First-principles data

We ran DFT (r2SCAN) on calcium azide (Ca(N₃)₂) (Fd-3m, cubic) and found that its calculated band gap is 4.69 eV.

We ran DFT (r2SCAN) on KAg2AsO4 (I-42m) and found that its calculated smallest direct gap is 1.54 eV.

We ran DFT (PBEsol) on Ag₂NaSb (Fm-3m, cubic) and found that its minimum optical phonon frequency ω_min at the Γ point (imaginary modes negative) is 71.34 cm^-1.

When Be₂Fe (P-62m, hexagonal) is calculated with DFT (PBE), the shear elastic modulus is 109 GPa and the modulus of elasticity is 272 GPa.

We ran r2SCAN+U fit to orders, Monte Carlo on VNbF₆ (P-1, triclinic) and found that its Curie temperature from exchange parameters fitted to energies of magnetic configurations is 45 K.

We ran DFT (PBEsol) on ordered Sc₀.₅Ga₀.₅N (P3m1, trigonal) (ε_biax = +3% in the (0001) plane) and found that its G_VRH is 49.95 GPa, its isotropic Young's modulus in the Voigt–Reuss–Hill (VRH) scheme is 132.4 GPa, its single-crystal elastic constant C11 is 237.4 GPa, its single-crystal elastic constant C12 is 113.4 GPa and its single-crystal elastic constant C13 is 113.1 GPa.

We ran DFT-LDA on Hf3Hg2B4 (P-3m1) and found that its calculated band gap is 0.00 eV.

We ran DFT (PBE) on sodium hydroxide (NaOH) (Cmc2₁, orthorhombic) and found that its cell volume per atom is 10.5 Å³ per atom. In the lab, NaOH (P21/m) shows a volume of 10.98 Å³/atom (diffraction).

When IrNaS₂ (R-3m, rhombohedral) is calculated with hybrid DFT (HSE06), the calculated band gap is 2.16 eV.

When zinc-blende Si₀.₅Ge₀.₅ (F-43m, cubic) is calculated with DFT (PBEsol), the electron effective mass is 0.26 m₀.

When NaInO2 (R-3m) (-2.25% uniaxial strain along [0001]) is calculated with DFT (PBEsol) (remark: doubtful), the directionally averaged hole effective mass (harmonic mean) is 1.450 m₀.

We ran hybrid DFT (HSE06) on elpasolite InNaK₂F₆ and found that its calculated band gap is 7.65 eV.

When MgZnO2 (P-6m2) (-0.75% biaxial strain in the (10-10) plane) is calculated with hybrid DFT (HSE06), the calculated band gap is 2.94 eV. In the lab, Mg0.5Zn0.5O (alloy) shows a band gap of 4.5 eV (film, metastable solid solution).

We ran DFT (PBEsol) on AlRh₂Nb (P4/mmm, tetragonal) and found that its cell volume per atom is 14.2 Å³ per atom.

When Sr2CuZnO4 (P4/mmm) is calculated with DFT (r2SCAN), the maximum atomic magnetic moment μ_max is 0.47 μB, the spontaneous magnetization is 0.00 T and the energy change from FM to the most stable non-FM ordering is -87 meV per magnetic atom.

We ran DFT (r2SCAN) on BaPtC3 (P-3m1) and found that its magnetic moment per atom is 0.00 Bohr magnetons per atom.